DFT results

Calculations on CaAgZnCl5 (space group C2/c) with r²SCAN+rVV10 yield an electron effective mass of 0.46 m0.
With DFT (r2SCAN), we obtain for orthorhombic perovskite MgTiO3 (space group Pnma) a heat of formation of -3.16 eV/atom. Experiment gives MgTiO3 (R-3) a formation enthalpy of -1570 kJ/mol, or -3.26 eV/atom (298 K, Kubaschewski's thermochemical tables).